GaAl5P3Sb3 (space group Pmm2) | DFT-r2SCAN | lowest optical phonon at the zone centre (negative if imaginary): 57.08 cm⁻¹ | mean linear thermal expansion coefficient at 300 K: 4.104 10⁻⁶/K | mean Grüneisen parameter at 300 K: 0.576 | heat capacity at constant pressure at 300 K: 263.6 J/(mol K) | entropy at 298.15 K: 330.6 J/(mol K)
NdNi4In (space group F-43m, #216) | PBEsol+DMFT | electronic heat capacity coefficient γ: 11.850 mJ/(mol K²)
Cu2MnGaSe4 (space group I-4, #82) | DFT-r2SCAN | vibrational entropy (50 K): 40.8 J/(mol K) | vibrational entropy (100 K): 110.4 J/(mol K) | vibrational entropy (200 K): 220.8 J/(mol K) | vibrational entropy (298 K): 294.4 J/(mol K) | vibrational entropy (600 K): 429.6 J/(mol K) | vibrational entropy (1000 K): 531.2 J/(mol K)
Y6AlSe4 (space group Cmcm, #63) | r2SCAN+rVV10 | energy above hull: 0.0 meV/atom | cohesive energy: 5.29 eV/atom | states at Fermi level: 0.55 per eV per atom | unenhanced Sommerfeld coefficient: 14.3 mJ/(mol K²) | density: 5.27 g/cm³
K3Ag2CdBr9 (space group P-3m1, #164) | r2SCAN+rVV10 | energy above hull: 58 meV/atom | cohesive energy: 2.68 eV/atom | states at Fermi level: 0.21 per eV per atom | unenhanced Sommerfeld coefficient: 7.5 mJ/(mol K²) | density: 4.20 g/cm³
Hf2ZrNiPd3As4 (space group Pm, #6) | DFT-r2SCAN | energy above hull: 15 meV/atom | cohesive energy: 5.11 eV/atom | states at Fermi level: 0.12 per eV per atom | unenhanced Sommerfeld coefficient: 3.1 mJ/(mol K²) | density: 9.70 g/cm³ | formation energy with spin-orbit coupling: -0.851 eV/atom
Fe2Co2Al3Si (space group P4/mmm), +1% uniaxial strain along [001] | PBEsol+DMFT | electronic heat capacity coefficient γ: 30.144 mJ/(mol K²)
SrRhCu2 (space group Pmmn, #59) | DFT-r2SCAN | energy above hull: 53 meV/atom | cohesive energy: 3.88 eV/atom | states at Fermi level: 0.43 per eV per atom | unenhanced Sommerfeld coefficient: 4.04 mJ/(mol K²) | density: 6.64 g/cm³
(100) CoNi4 surface (space group C2/m, #12), slab thickness = 3.5 Å | PBEsol+DMFT | electronic heat capacity coefficient γ: 223.25 mJ/(mol K²)
K2Np2S5 (space group Cmce, #64) | DFT-r2SCAN | energy above hull: 62 meV/atom | cohesive energy: 4.56 eV/atom | states at Fermi level: 0.03 per eV per atom | unenhanced Sommerfeld coefficient: 0.72 mJ/(mol K²) | density: 5.27 g/cm³ | formation energy with spin-orbit coupling: -1.758 eV/atom
Tm2Zn17 (space group R-3m, #166) | DFT-r2SCAN | energy above hull: 0.0 meV/atom | states at Fermi level: 0.21 per eV per atom | unenhanced Sommerfeld coefficient: 9.3 mJ/(mol K²) | density: 8.32 g/cm³
(0001) hcp cobalt surface (Co) (space group P63/mmc, #194), slab thickness = 6.0 Å | PBEsol+DMFT | electronic heat capacity coefficient γ: 19.35 mJ/(mol K²)
a-Si12Te88 | r2SCAN+rVV10 (remark: a learned potential made the glass) | vibrational entropy at 300 K: 5.83 k_B per atom | zero-point energy: 21.1 meV/atom
Sc3Al4Si2 (space group P-62m, #189) | DFT-r2SCAN | energy above hull: 86 meV/atom | cohesive energy: 4.51 eV/atom | states at Fermi level: 0.52 per eV per atom | unenhanced Sommerfeld coefficient: 11.07 mJ/(mol K²) | density: 3.15 g/cm³
NiPd3Zn12 (space group P4/mmm, #123) | DFT-r2SCAN | energy above hull: 28 meV/atom | cohesive energy: 2.47 eV/atom | states at Fermi level: 0.29 per eV per atom | unenhanced Sommerfeld coefficient: 11.0 mJ/(mol K²) | density: 8.91 g/cm³
Sc2RuPt (space group P4/mmm, #123) | DFT-r2SCAN | energy above hull: 11 meV/atom | cohesive energy: 6.04 eV/atom | states at Fermi level: 0.25 per eV per atom | unenhanced Sommerfeld coefficient: 2.32 mJ/(mol K²) | density: 9.52 g/cm³ | formation energy with spin-orbit coupling: -1.020 eV/atom
CoCuPt2NiAl5 (space group Amm2, #38) | PBEsol+DMFT | electronic heat capacity coefficient γ: 15.90 mJ/(mol K²)
Sc5Ga5Al2 (space group C2/m, #12) | DFT-r2SCAN | energy above hull: 73 meV/atom | cohesive energy: 4.05 eV/atom | states at Fermi level: 0.46 per eV per atom | unenhanced Sommerfeld coefficient: 13.1 mJ/(mol K²) | density: 4.68 g/cm³
(110) CoNiCuAl surface (space group F-43m, #216), slab thickness = 7.9 Å | PBEsol+DMFT | electronic heat capacity coefficient γ: 21.232 mJ/(mol K²)
MnFe6Al (space group Cmmm, #65) | DFT-r2SCAN | energy above hull: 71 meV/atom | cohesive energy: 4.38 eV/atom | states at Fermi level: 0.46 per eV per atom | unenhanced Sommerfeld coefficient: 8.64 mJ/(mol K²) | density: 7.24 g/cm³
YAl3B4O12 (space group R32, #155), temperature: 300 | PET-MAD, anharmonic (SCPH), at 300 K, on a structure that the potential relaxed and DFT didn't | volume at 300 K by SCPH in a learned potential: 9.08 Å³ per atom | vibrational entropy at 300 K by SCPH in a learned potential: 232 J/(mol K) [experiment: volume 9.03 Å³/atom (diffraction)]
BaGaGe (space group P63/mmc, #194) | DFT-r2SCAN | energy above hull: 0.0 meV/atom | cohesive energy: 3.57 eV/atom | states at Fermi level: 0.45 per eV per atom | unenhanced Sommerfeld coefficient: 3.18 mJ/(mol K²) | density: 5.55 g/cm³
amorphous B10Fe58Nb16Si16 alloy | DFT-r2SCAN (remark: a learned potential made the glass) | vibrational entropy at 300 K: 3.18 k_B per atom | zero-point energy: 45.0 meV/atom
Ba5Nb3O3F20 (space group P63/m, #176) | DFT-r2SCAN | isochoric heat capacity (50 K): 177 J/(mol K) | isochoric heat capacity (100 K): 363 J/(mol K) | isochoric heat capacity (200 K): 567 J/(mol K) | isochoric heat capacity (298 K): 657 J/(mol K) | isochoric heat capacity (600 K): 738 J/(mol K) | isochoric heat capacity (1000 K): 760 J/(mol K)
orthorhombic lanthanum scandate (LaScO3) (space group Pnma, #62) | r2SCAN, quasi-harmonic to first order, at constant pressure, with the electrons' part, if any | heat capacity at constant pressure at 300 K by r2SCAN: 103.0 J/(mol K)
CrMn3Ge (space group Cm, #8) | DFT-r2SCAN | energy above hull: 56 meV/atom | cohesive energy: 3.48 eV/atom | states at Fermi level: 0.66 per eV per atom | unenhanced Sommerfeld coefficient: 7.80 mJ/(mol K²) | density: 6.72 g/cm³
ordered GaSb0.5As0.5 (space group I-42d, #122) | r2SCAN+rVV10 | isochoric heat capacity (50 K): 15.6 J/(mol K) | isochoric heat capacity (100 K): 31.6 J/(mol K) | isochoric heat capacity (200 K): 43.6 J/(mol K) | isochoric heat capacity (298 K): 47.0 J/(mol K) | isochoric heat capacity (600 K): 49.2 J/(mol K) | isochoric heat capacity (1000 K): 49.6 J/(mol K)
L12 Pt3In (space group Pm-3m) | PBEsol + spin-orbit coupling | superconducting gap: 0.018 meV | London penetration depth: 60 nm | coherence length: 3000 nm | Sommerfeld coefficient with phonon enhancement: 9.5 mJ/(K² mol of formula units) | states of both spins at Fermi level: 0.73 per eV per atom | plasma energy: 3.9 eV [experiment: Sommerfeld coefficient 8.28 mJ/(mol K²) (Cu3Au type)]
ZrSnO4 (space group C2/c, #15) | DFT-r2SCAN | vibrational entropy (50 K): 4.8 J/(mol K) | vibrational entropy (100 K): 22.8 J/(mol K) | vibrational entropy (200 K): 67.2 J/(mol K) | vibrational entropy (298 K): 106.8 J/(mol K) | vibrational entropy (600 K): 195.6 J/(mol K) | vibrational entropy (1000 K): 268.2 J/(mol K)
Ti2AlC MAX phase (space group P63/mmc) | r2SCAN with the coupling to phonons | Sommerfeld coefficient γ in r2SCAN: 3.30 mJ/(mol K²) [experiment: Sommerfeld coefficient 4.6 mJ/(mol K²) (MAX phase, low-temperature heat capacity)]
KBS2O8 (space group P4/ncc, #130) | DFT-r2SCAN | isochoric heat capacity (50 K): 37 J/(mol K) | isochoric heat capacity (100 K): 78 J/(mol K) | isochoric heat capacity (200 K): 136 J/(mol K) | isochoric heat capacity (298 K): 178 J/(mol K) | isochoric heat capacity (600 K): 247 J/(mol K) | isochoric heat capacity (1000 K): 277 J/(mol K)
hcp palladium (Pd) | DFT (LDA) | lowest optical phonon at the zone centre (negative if imaginary): 70.92 cm⁻¹ | mean linear thermal expansion coefficient at 300 K: 9.983 10⁻⁶/K | thermal expansion coefficient across the c axis at 300 K: 10.94 10⁻⁶/K | thermal expansion coefficient along the c axis at 300 K: 8.075 10⁻⁶/K | mean Grüneisen parameter at 300 K: 2.291 | heat capacity at constant pressure at 300 K: 25.68 J/(mol K) [experiment: Pd (Fm-3m): linear thermal expansion coefficient 11.7 10⁻⁶/K (cold worked), linear thermal expansion coefficient 11.8 10⁻⁶/K (273 to 373 K), heat capacity 25.9 J/(mol K) (273 to 373 K); Pd (fcc, Fm-3m): linear thermal expansion coefficient 11.76 10⁻⁶/K (293 K), Grüneisen parameter 2.23]